Computed values

r2SCAN meta-GGA gives RbAgCu2F6 (space group P4/nbm) a formation energy of -1.96 eV/atom. r²SCAN+rVV10 gives tetragonal Dy2O2Te (space group I4/mmm) a formation energy of -3.35 eV/atom. r2SCAN meta-GGA predicts that hexagonal BiTl3F6 (space group P-6) has a formation energy of -2.12 eV/atom. r2SCAN meta-GGA predicts that AuIn5Bi (space group I4mm) has a formation energy of -0.09 eV/atom. r2SCAN meta-GGA predicts that tetragonal Ag4Pd2Ba3Ge6 (space group I4/mmm) has a formation energy of -0.47 eV/atom. HSE06+D3 gives rhombohedral Na2CdC2O6 (space group R-3) a formation energy of -1.66 eV/atom. DFT (PBEsol) predicts that LiNbO3-type TaLiO3 has a formation energy of -2.76 eV/atom. As measured, TaLiO3 (R3c) has a formation enthalpy of -1416 kJ/mol, or -2.935 eV/atom (rhombohedral, powder, 298 K, oxide melt solution calorimetry with thermochemical cycle). r²SCAN+rVV10 gives monoclinic Sc2GeF8 (space group Pm) a formation energy of -3.68 eV/atom.